r2SCAN meta-GGA predicts that cubic ZnIrCoHf (space group F4̄3m) has an elastic shear modulus of 64.1 GPa, a Young modulus of 172 GPa, a lateral contraction ratio ν of 0.34, a D_calc of 14 g/cm^3, a bulk modulus under hydrostatic loading of 180 GPa and a Ranganathan–Ostoja-Starzewski anisotropy index of 1.2. r2SCAN meta-GGA gives tetragonal Cu₂ScLa (space group P4/mmm) an elastic shear modulus of 28.0 GPa, a Young modulus of 74.4 GPa, a lateral contraction ratio ν of 0.33, a D_calc of 6.41 g/cm^3, a bulk modulus under hydrostatic loading of 70.9 GPa and a Ranganathan–Ostoja-Starzewski anisotropy index of 0.43. r2SCAN meta-GGA predicts that tetragonal GaNiFe₂N (space group P4/mmm) has an elastic shear modulus of 92.8 GPa, a Young modulus of 237 GPa, a lateral contraction ratio ν of 0.28, a D_calc of 7.75 g/cm^3, a bulk modulus under hydrostatic loading of 178 GPa and a Ranganathan–Ostoja-Starzewski anisotropy index of 0.33. r2SCAN meta-GGA predicts that Y3PO3 (space group C2/m) has an elastic shear modulus of 37.2 GPa, a Young modulus of 100 GPa, a lateral contraction ratio ν of 0.35, a D_calc of 4.79 g/cm^3, a bulk modulus under hydrostatic loading of 106 GPa and a Ranganathan–Ostoja-Starzewski anisotropy index of 1.7. r2SCAN+rVV10 predicts that trigonal Bi₂Ca₂Sr (space group P3̄m1) has an elastic shear modulus of 17.3 GPa, a Young modulus of 43.9 GPa, a lateral contraction ratio ν of 0.27, a D_calc of 5.18 g/cm^3, a bulk modulus under hydrostatic loading of 30.3 GPa and a Ranganathan–Ostoja-Starzewski anisotropy index of 0.68. r2SCAN meta-GGA gives La2NiGaSe5 (space group Cmc21) an elastic shear modulus of 28.5 GPa, a Young modulus of 72.3 GPa, a lateral contraction ratio ν of 0.27, a D_calc of 5.97 g/cm^3, a bulk modulus under hydrostatic loading of 48.9 GPa and a Ranganathan–Ostoja-Starzewski anisotropy index of 0.50. r2SCAN meta-GGA predicts that trigonal BaZn₃B₂O₆F₂ (space group P3̄) has an elastic shear modulus of 47.2 GPa, a Young modulus of 121 GPa, a lateral contraction ratio ν of 0.29, a D_calc of 5.10 g/cm^3, a bulk modulus under hydrostatic loading of 78.4 GPa and a Ranganathan–Ostoja-Starzewski anisotropy index of 1.6. r2SCAN+rVV10 gives orthorhombic Cd₂SbAs (space group P2₁2₁2₁) an elastic shear modulus of 23 GPa and a Young modulus of 61 GPa. r2SCAN+rVV10 gives triclinic C₈H₈AgN₃O₃ (space group P1̄) an elastic shear modulus of 6.7 GPa, a Young modulus of 18.3 GPa, a lateral contraction ratio ν of 0.36, a D_calc of 2.26 g/cm^3, a bulk modulus under hydrostatic loading of 19.5 GPa and a Ranganathan–Ostoja-Starzewski anisotropy index of 2.7. r2SCAN meta-GGA predicts that orthorhombic Al₆Ag₆Y (space group Immm) has an elastic shear modulus of 46.4 GPa, a Young modulus of 120 GPa, a lateral contraction ratio ν of 0.30, a D_calc of 6.62 g/cm^3, a bulk modulus under hydrostatic loading of 98.9 GPa and a Ranganathan–Ostoja-Starzewski anisotropy index of 0.27. r2SCAN+rVV10 gives Ba6Sb2PN (space group P21/c) an elastic shear modulus of 14.5 GPa, a Young modulus of 38.2 GPa, a lateral contraction ratio ν of 0.31, a D_calc of 4.92 g/cm^3, a bulk modulus under hydrostatic loading of 34.1 GPa and a Ranganathan–Ostoja-Starzewski anisotropy index of 0.57. r2SCAN meta-GGA predicts that orthorhombic CoCu₂YBa₂O₇ (space group Pmmm) has an elastic shear modulus of 61 GPa and a Young modulus of 157 GPa. r2SCAN meta-GGA predicts that matlockite-type SrClF (space group P4/nmm) has an elastic shear modulus of 27.6 GPa, a Young modulus of 70.8 GPa, a lateral contraction ratio ν of 0.28, a D_calc of 3.97 g/cm^3, a bulk modulus under hydrostatic loading of 54.3 GPa and a Ranganathan–Ostoja-Starzewski anisotropy index of 0.26. Measurements on SrClF (P4/nmm) find a bulk modulus of 53.7 GPa. r2SCAN meta-GGA gives orthorhombic Gd₂BaTe₄ (space group Pnma) an elastic shear modulus of 20 GPa and a Young modulus of 52 GPa. r2SCAN+rVV10 gives orthorhombic Hf₄Sc₃Ge₆Te (space group Pmmn) an elastic shear modulus of 53 GPa and a Young modulus of 134 GPa. r2SCAN meta-GGA predicts that rhombohedral BiSr₃O₆ (space group R3̄) has an elastic shear modulus of 26 GPa and a Young modulus of 71 GPa.